Calculated properties

| compound | space group | system | method | result | expt. |
|---|---|---|---|---|---|
| lithium hexafluorotitanate | P$\bar{3}$1m, no. 162 | - | vdW-DF2 | c$_{13}$ 42.53 GPa; c$_{33}$ 133.0 GPa; c$_{44}$ 44.20 GPa; Poisson's ratio from the Hill-averaged bulk and shear moduli 0.240; polycrystalline P-wave velocity 6.247 km/s; polycrystalline shear wave velocity 3.652 km/s | - |
| LaMnSbO$_6$ | P312, no. 149 | (10$\bar{1}$0)-plane biaxial strain: -3% | MACE-MPA-0 (machine-learned potential) | lowest optical-branch frequency at the BZ center (negative for an imaginary mode) 100.1 cm⁻¹ | - |
| ordered Hf$_{0.5}$Zr$_{0.5}$AuGa | P$\bar{6}$m2, no. 187 | - | r2SCAN meta-GGA | density of states at the Fermi level with spin-orbit coupling 0.30 per eV per atom | - |
| AgAuO$_2$ | P2$_1$/c, no. 14 | - | r2SCAN meta-GGA | Ag 4d orbital occupancy per atom 9.8; occupied Ag 4d band centre relative to the VBM -2.66 eV; Au 5d orbital occupancy per atom 8.8; occupied Au 5d band centre relative to the VBM -4.44 eV; O 2p orbital occupancy per atom 5.0; occupied O 2p band centre relative to the VBM -4.04 eV | - |
| C$_9$H$_3$BCl$_4$F$_2$N$_2$ | P$\bar{1}$, no. 2 | under 3 GPa pressure | PET-OMAD-S+D3(BJ) (machine-learned potential) | cell volume per atom 11.2 Å³ per atom | C9H3BCl4F2N2 (P-1) at ambient pressure: volume 13.74 Å³/atom (90 K, diffraction) |
| RbBiO2 | C2/c | - | HSE06 hybrid DFT | cell volume per atom 22.1 Å³ per atom | - |
| TiMo$_3$N$_3$ | Pm$\bar{3}$m, no. 221 | - | r2SCAN meta-GGA | cell volume per atom 10.8 Å³ per atom | - |
| Li2Pb3ZrSe6 | C2/m | - | r²SCAN+rVV10 | distance to the convex hull 45 meV atom⁻¹; E$_{coh}$ 3.95 eV per atom; crystallographic density D$_x$ 6.68 g/cm3; formation energy per atom including spin-orbit coupling -1.004 eV per atom | - |
| Ta$_6$CrGa$_2$ | P$\bar{6}$2m, no. 189 | - | r2SCAN meta-GGA | bare Drude plasma energy 3.90 eV; smallest principal Drude plasma energy ħω_p 2.52 eV; lowest volume plasmon energy E$_p$ 20.63 eV; solar absorptance α$_s$ (opaque) 43 %; fraction of daylight transmitted by a 10-nm-thick film 19 %; spectral width of the indefinite-permittivity range 0.00 eV | - |
| Pb$_2$CdSnCl$_8$ | P2/m, no. 10 | - | r²SCAN+rVV10 | distance to the convex hull 68 meV atom⁻¹; E$_{coh}$ 3.12 eV per atom; crystallographic density D$_x$ 4.39 g/cm3; formation energy per atom including spin-orbit coupling -1.270 eV per atom | - |
| Zr$_4$FeSi | P4/mcc, no. 124 | - | r2SCAN meta-GGA | EFG V$_{zz}$ (Si) 4.53 ×10²¹ V/m²; asymmetry parameter of the electric field gradient at Si 0.00 | - |
| MnZrO$_3$ | R3c, no. 161 | calculated at 600 K | r²SCAN+U | lattice thermal conductivity along the a axis 3.5 W/m·K; lattice thermal conductivity along [010] 3.5 W/m·K; c-axis phonon thermal conductivity k$_{ph}$ 3.8 W/m·K | - |
| Cu$_2$GaBS$_4$ | I$\bar{4}$, no. 82 | +3% uniaxial strain parallel to [100] | rev-vdW-DF2 | strain energy 3.667 meV atom⁻¹; uniaxial normal stress (compression negative) 2.459 GPa | - |
| BaAuAs | P63/mmc | - | r²SCAN+rVV10 | reflectance at 450 nm 40 %; reflectance at 550 nm 48 %; reflectance at 633 nm 42 %; reflectance at 650 nm 41 % | - |
| CeCm$_3$(PO$_4$)$_4$ | Cm, no. 8 | - | r²SCAN+U | Ce 5d orbital occupancy per atom 1.1; occupied Ce 5d band centre relative to the VBM -6.08 eV; Ce 4f orbital occupancy per atom 1.2; occupied Ce 4f band centre relative to the VBM -0.29 eV; Cm 6d orbital occupancy per atom 1.1; centroid of the occupied Cm 6d PDOS (VBM set to zero) -6.09 eV | - |
| Y$_4$Ta$_2$Sn$_3$C$_3$ | C2/c, no. 15 | - | r2SCAN meta-GGA | maximum ρλ over the transport axes 73.0 ×10⁻¹⁶ Ω m² | - |